DFT results

TbAgTe₂ (P4̄2₁m), temperature: 300 by Boltzmann equation in r²SCAN -> mean phonon thermal conductivity at 300 K calculated with the r2SCAN functional 0.99 W m⁻¹ K⁻¹, smallest eigenvalue of the κL tensor at 300 K (r2SCAN-BTE) 0.97 W m⁻¹ K⁻¹, κph anisotropy ratio (max/min, 300 K, r2SCAN-BTE) 1.03, mean relative phonon linewidth at 300 K (BTE, r2SCAN) 6.1 %, r2SCAN BTE coherent share of κ_lat at 300 K 16 %
omeiite (OsAs₂), temperature: 300 by Boltzmann equation in r²SCAN -> mean phonon thermal conductivity at 300 K calculated with the r2SCAN functional 29.5 W m⁻¹ K⁻¹, smallest eigenvalue of the κL tensor at 300 K (r2SCAN-BTE) 27.57 W m⁻¹ K⁻¹, κph anisotropy ratio (max/min, 300 K, r2SCAN-BTE) 1.12, mean relative phonon linewidth at 300 K (BTE, r2SCAN) 0.3 %, r2SCAN BTE coherent share of κ_lat at 300 K 0.0 %
NaZnP (P4/nmm) by Boltzmann equation in r²SCAN -> mean phonon thermal conductivity at 300 K calculated with the r2SCAN functional 3.15 W m⁻¹ K⁻¹, κph anisotropy ratio (max/min, 300 K, r2SCAN-BTE) 1.60, smallest eigenvalue of the κL tensor at 300 K (r2SCAN-BTE) 2.25 W m⁻¹ K⁻¹, mean relative phonon linewidth at 300 K (BTE, r2SCAN) 3.2 %
TiPN₃ (Cc), temperature: 300 by Boltzmann equation in r²SCAN -> mean phonon thermal conductivity at 300 K calculated with the r2SCAN functional 23.3 W m⁻¹ K⁻¹, smallest eigenvalue of the κL tensor at 300 K (r2SCAN-BTE) 17.27 W m⁻¹ K⁻¹, κph anisotropy ratio (max/min, 300 K, r2SCAN-BTE) 1.87, mean relative phonon linewidth at 300 K (BTE, r2SCAN) 0.8 %, r2SCAN BTE coherent share of κ_lat at 300 K 1 %
RaTe2O5 (P212121), temperature: 300 by Boltzmann equation in r²SCAN -> mean phonon thermal conductivity at 300 K calculated with the r2SCAN functional 0.77 W m⁻¹ K⁻¹, smallest eigenvalue of the κL tensor at 300 K (r2SCAN-BTE) 0.53 W m⁻¹ K⁻¹, κph anisotropy ratio (max/min, 300 K, r2SCAN-BTE) 1.70, mean relative phonon linewidth at 300 K (BTE, r2SCAN) 5.0 %, r2SCAN BTE coherent share of κ_lat at 300 K 36 %
InAl₃(BO₃)₄ (R32), temperature: 300 by Boltzmann equation in r²SCAN -> mean phonon thermal conductivity at 300 K calculated with the r2SCAN functional 9.9 W m⁻¹ K⁻¹, smallest eigenvalue of the κL tensor at 300 K (r2SCAN-BTE) 9.53 W m⁻¹ K⁻¹, κph anisotropy ratio (max/min, 300 K, r2SCAN-BTE) 1.11, mean relative phonon linewidth at 300 K (BTE, r2SCAN) 1.1 %, r2SCAN BTE coherent share of κ_lat at 300 K 7 %
CuBe₂BS₄ (I4̄2m), temperature: 300 by Boltzmann equation in r²SCAN -> mean phonon thermal conductivity at 300 K calculated with the r2SCAN functional 21.9 W m⁻¹ K⁻¹, smallest eigenvalue of the κL tensor at 300 K (r2SCAN-BTE) 21.42 W m⁻¹ K⁻¹, κph anisotropy ratio (max/min, 300 K, r2SCAN-BTE) 1.06, mean relative phonon linewidth at 300 K (BTE, r2SCAN) 0.8 %, r2SCAN BTE coherent share of κ_lat at 300 K 1 %
titanium(IV) oxide-II (Pbcn), temperature: 300 by Boltzmann equation in r²SCAN -> mean phonon thermal conductivity at 300 K calculated with the r2SCAN functional 7.58 W m⁻¹ K⁻¹ [experimental value: TiO2 (phase not stated): thermal conductivity = 8.8 W/(m K)]
natrotantite (Na₂Ta₄O₁₁), temperature: 300 by Boltzmann equation in r²SCAN -> mean phonon thermal conductivity at 300 K calculated with the r2SCAN functional 1.9 W m⁻¹ K⁻¹, smallest eigenvalue of the κL tensor at 300 K (r2SCAN-BTE) 1.56 W m⁻¹ K⁻¹, κph anisotropy ratio (max/min, 300 K, r2SCAN-BTE) 1.65, mean relative phonon linewidth at 300 K (BTE, r2SCAN) 5.5 %, r2SCAN BTE coherent share of κ_lat at 300 K 35 %
BePdS₂ (P4̄m2) by Boltzmann equation in r²SCAN -> mean phonon thermal conductivity at 300 K calculated with the r2SCAN functional 34.5 W m⁻¹ K⁻¹
Sc₂O₃ (scandium sesquioxide) (R3̄c) by Boltzmann equation in r²SCAN -> mean phonon thermal conductivity at 300 K calculated with the r2SCAN functional 15.5 W m⁻¹ K⁻¹, κph anisotropy ratio (max/min, 300 K, r2SCAN-BTE) 1.00, smallest eigenvalue of the κL tensor at 300 K (r2SCAN-BTE) 15.51 W m⁻¹ K⁻¹, mean relative phonon linewidth at 300 K (BTE, r2SCAN) 1.4 % [experimental value: Sc2O3 (Ia-3): thermal conductivity = 16.5 W/(m K) (295 K)]
CdBeF₄ (I4₁/a), temperature: 300 by Boltzmann equation in r²SCAN -> mean phonon thermal conductivity at 300 K calculated with the r2SCAN functional 3.58 W m⁻¹ K⁻¹, smallest eigenvalue of the κL tensor at 300 K (r2SCAN-BTE) 2.68 W m⁻¹ K⁻¹, κph anisotropy ratio (max/min, 300 K, r2SCAN-BTE) 1.51, r2SCAN BTE coherent share of κ_lat at 300 K 10 %
Zn₂TiON₂ (Cmc2₁) by Boltzmann equation in r²SCAN -> mean phonon thermal conductivity at 300 K calculated with the r2SCAN functional 6.7 W m⁻¹ K⁻¹